Computed values

Compound; Space group; Functional; Remark; Result; measured
CsTiBr3; Cmcm, No. 63; DFT (r2SCAN); -; "largest atomic moment 1.48 μB; magnetisation 0.00 T; lead of parallel spins over the best other order -159 meV per magnetic atom"; -
NaBiTc2O6; R32; hybrid DFT (HSE06); -; "largest atomic moment 1.61 μB; magnetisation 0.00 T; lead of parallel spins over the best other order -224 meV per magnetic atom"; -
Cs2Ni(PO4)(OH); Cc, No. 9; r²SCAN+U; the magnetic order is undecided; "largest atomic moment 1.68 μB; magnetisation 0.13 T; lead of parallel spins over the best other order 0.0 meV per magnetic atom"; -
Eu3V2O7; I4/mmm, No. 139; DFT (r2SCAN); -; "largest atomic moment 6.61 μB; magnetisation 1.37 T; size of the spin polarisation at Fermi level 61 %"; -
Na2MnAs; P4/nmm, No. 129; DFT (r2SCAN); -; "largest atomic moment 3.95 μB; magnetisation 0.00 T; size of the spin polarisation at Fermi level 0.0 %; lead of parallel spins over the best other order -425 meV per magnetic atom"; -
Sr2ScMoO6; P-1; r²SCAN+U; -; "largest atomic moment 0.51 μB; magnetisation 0.00 T; lead of parallel spins over the best other order -16 meV per magnetic atom"; -
NiMnOF2; P-1, No. 2; r²SCAN+U; -; "largest atomic moment 4.06 μB; magnetisation 0.60 T; lead of parallel spins over the best other order -53 meV per magnetic atom"; -
iron(II) oxide; P21/c, No. 14; r²SCAN+U; -; "largest atomic moment 3.30 μB; magnetisation 0.00 T; lead of parallel spins over the best other order -81.6 meV per magnetic atom"; FeO (Fm-3m): ordered moment 4.03 μB (for Fe, for the composition Fe₀.₉₉O, at 8 K, by neutron diffraction, on a powder)
LiSrNpN3; Cmcm, No. 63; DFT (r2SCAN); -; "largest atomic moment 1.19 μB; magnetisation 0.00 T; lead of parallel spins over the best other order -34 meV per magnetic atom"; -
Ca2Cr2O5; Ima2; r²SCAN+U; -; "largest atomic moment 2.35 μB; magnetisation 0.00 T; lead of parallel spins over the best other order -40 meV per magnetic atom"; -
V5F18; P-31m; r²SCAN+U; the magnetic order is undecided; "largest atomic moment 1.54 μB; magnetisation 0.22 T"; -
Fe3Te; Pmmn; DFT (r2SCAN); the magnetic order is undecided; "largest atomic moment 2.95 μB; magnetisation 1.35 T; size of the spin polarisation at Fermi level 8 %; lead of parallel spins over the best other order 1 meV per magnetic atom"; -
protactinium monoxide; Pm-3m, No. 221; DFT (r2SCAN); the magnetic order is undecided; "largest atomic moment 0.41 μB; magnetisation 0.24 T; size of the spin polarisation at Fermi level 4 %; lead of parallel spins over the best other order 2.1 meV per magnetic atom"; -
MnUNSe; P4/nmm, No. 129; r²SCAN+rVV10; -; largest atomic moment 3.66 μB; -
Eu2PCl; R-3m; DFT (r2SCAN); -; "largest atomic moment 6.80 μB; magnetisation 1.50 T; size of the spin polarisation at Fermi level 98 %; lead of parallel spins over the best other order 8 meV per magnetic atom"; -
AgNi3Cl8; P2/m, No. 10; r²SCAN+U; the magnetic order is undecided; "largest atomic moment 1.67 μB; magnetisation 0.00 T; lead of parallel spins over the best other order -1 meV per magnetic atom"; -
LiCrTeS; I41md; DFT-PBE; -; "largest atomic moment 2.79 μB; magnetisation 0.00 T; lead of parallel spins over the best other order -24 meV per magnetic atom"; -
D019 Ni3In; -; DFT (r2SCAN); -; "largest atomic moment 0.32 μB; size of the spin polarisation at Fermi level 66 %"; -
MnCrF4; P-1, No. 2; r²SCAN+U; the magnetic order is undecided; "largest atomic moment 4.21 μB; magnetisation 0.60 T; lead of parallel spins over the best other order -5 meV per magnetic atom"; -
TlCuMnS2; I-4m2, No. 119; DFT (r2SCAN); -; "largest atomic moment 3.92 μB; magnetisation 0.00 T; lead of parallel spins over the best other order -177 meV per magnetic atom"; -
LaMnRuO6; P4/nmm; DFT (r2SCAN); -; "largest atomic moment 2.19 μB; magnetisation 0.00 T"; -
Rb2CrTiCl6; C2, No. 5; r²SCAN+U+rVV10; -; "largest atomic moment 3.40 μB; magnetisation 0.00 T"; -
europium monosilicide; Cmcm, No. 63; DFT (r2SCAN); -; "largest atomic moment 6.82 μB; magnetisation 1.67 T; size of the spin polarisation at Fermi level 77 %; lead of parallel spins over the best other order 15 meV per magnetic atom"; -
RuCl2F2; Pbam; r²SCAN+rVV10; -; "largest atomic moment 1.08 μB; magnetisation 0.00 T; lead of parallel spins over the best other order -21.7 meV per magnetic atom"; -
La2CoRuO6; P21/c, No. 14; r²SCAN+U; -; "largest atomic moment 2.58 μB; magnetisation 0.00 T; lead of parallel spins over the best other order -11 meV per magnetic atom"; -
Al17Mo4S32; Cmm2; DFT (r2SCAN); the magnetic order is undecided; "largest atomic moment 0.19 μB; magnetisation 0.01 T"; -
LuFe4Ge2; Pnnm, No. 58; DFT (r2SCAN); -; "largest atomic moment 2.64 μB; magnetisation 1.09 T; size of the spin polarisation at Fermi level 9 %; lead of parallel spins over the best other order 21 meV per magnetic atom"; ordered moment 0.44 μB (for Fe, by neutron diffraction)
LaCrMnGe2; P42/mmc, No. 131; DFT-PBE; -; "largest atomic moment 3.13 μB; magnetisation 0.00 T; size of the spin polarisation at Fermi level 0.0 %; lead of parallel spins over the best other order -169 meV per magnetic atom"; -
Ho3In; Pm-3m, No. 221; DFT (r2SCAN); 4f moments left out; "largest atomic moment 0.33 μB; magnetisation 0.15 T; size of the spin polarisation at Fermi level 40 %; lead of parallel spins over the best other order 9 meV per magnetic atom"; -
Mn3SiC; Cmcm; DFT (r2SCAN); -; "largest atomic moment 2.42 μB; magnetisation 1.58 T; size of the spin polarisation at Fermi level 37 %; lead of parallel spins over the best other order 57 meV per magnetic atom"; -
ZnMnO(PO4); C2/c, No. 15; r²SCAN+U; -; "largest atomic moment 3.30 μB; magnetisation 0.00 T; lead of parallel spins over the best other order -2 meV per magnetic atom"; -
CsAuUSe3; Cmcm, No. 63; r²SCAN+rVV10; the magnetic order is undecided; "largest atomic moment 2.03 μB; magnetisation 0.13 T; lead of parallel spins over the best other order 1 meV per magnetic atom"; -